r²SCAN+U predicts that orthorhombic FeTmO3 (Pnma) (remark: 4f moments left out) has a site-resolved spin magnetic moment of Fe of 3.93 μ_B.
r²SCAN+rVV10 gives orthorhombic InHoBa2Se5 (Cmc21) an avg. Bader vol. (Ba) of 26.9 Å^3, an avg. Bader vol. (Ho) of 16.3 Å^3, an avg. Bader vol. (In) of 19.9 Å^3 and an avg. Bader vol. (Se) of 35.2 Å^3.
r²SCAN predicts that La2Ag7Al3 (P2/m) has an elastic shear modulus of 38.5 GPa, a Young's modulus (Y) of 101 GPa, a negative ratio of transverse to axial strain of 0.31, a crystallographic density Dx of 7.55 g cm⁻³, a K of 88.2 GPa and an elastic anisotropy index Aᵁ of 0.06.
r²SCAN+U gives KTi4Cl11 (P1) an energy above the convex hull of 0.0 meV per atom and a crystallographic density Dx of 2.51 g cm⁻³.
r²SCAN+rVV10 and r²SCAN gives rhombohedral PrKS2 (R-3m) an electron polaron coupling constant α of 2.05, a polaron binding energy E_pol (electron) of 74 meV, a polaron-renormalized electron effective mass of 0.86 m₀, a hole–LO-phonon Fröhlich coupling αh of 2.47, a h⁺ polaron binding energy of 90 meV and a m_pol (holes) of 1.5 m₀.
HSE predicts that monoclinic Sr4CmTi5O15 (C2/m) has a theoretical energy band gap of 0.0 eV.
r²SCAN's bands fitted to HSE06's (with spin-orbit coupling) predicts that tetragonal Zn2AsI (I-42d) has an Eg used (HSE06+SOC) of 1.96 eV.
r²SCAN gives tetragonal In5IrCa (P4/mmm) a Ca 3d partial density of states at the Fermi level per eV per Ca atom of 0.33, an Ir 5d partial density of states at the Fermi level per eV per Ir atom of 0.38, an In 5s partial density of states at the Fermi level per eV per In atom of 0.043 and an In 5p partial density of states at the Fermi level per eV per In atom of 0.25.
r²SCAN+rVV10 predicts that monoclinic SnRb3Cl6 (P21/c) has an energy above the convex hull of 88 meV per atom, a crystal binding energy relative to isolated atoms of 3.23 eV per atom, a crystallographic density Dx of 2.98 g cm⁻³ and an E_form (SOC) of -1.849 eV per atom.
r²SCAN + SOC predicts that CrV2Te6 (C2/m) has a m_orb(V) for M ∥ [0.53 0 1] of -0.024 μ_B.
r²SCAN predicts that Ba3Ca(CN2)N2 (Pnma) has an energy above the convex hull of 1 meV per atom, a crystal binding energy relative to isolated atoms of 4.71 eV per atom and a crystallographic density Dx of 4.64 g cm⁻³.
r²SCAN gives monoclinic In2Pt2Ba (C2/c) a maximum ρλ over the transport axes of 27.4 ×10⁻¹⁶ Ω m².
r²SCAN+rVV10 predicts that tetragonal C37H28O4 (I-4) has a Bader partial charge averaged over O sites of -1.16 e.
r²SCAN predicts that Y3PdCu3 (Imm2) has a minimum Pd–Cu interatomic distance of 2.47 Å, a Cu–Cu nearest-neighbor distance of 2.48 Å, a minimum Y–Cu interatomic distance of 2.81 Å and a minimum Y–Pd interatomic distance of 2.85 Å.
HSE03 predicts that chalcopyrite AlAgSe2 (uniaxial [001] strain of +1%, laterally clamped) has a theoretical Eg^dir of 2.094 eV and a median of the energy distribution of optical transitions of 6.238 eV. Measurements on unstrained AlAgSe2 (I-42d) find a band gap of 2.55 eV.
r²SCAN predicts that the hexagonal RhCrAs(0001) surface (P-62m) (top layer Cr3As, then Rh3As2 and, on the other side, top layer Rh3As2, then Cr3As) has a mean specific surface energy of 1.51 J m-2 and an average of the principal surface stresses (mean of both faces, tension positive) of 1.3 N/m.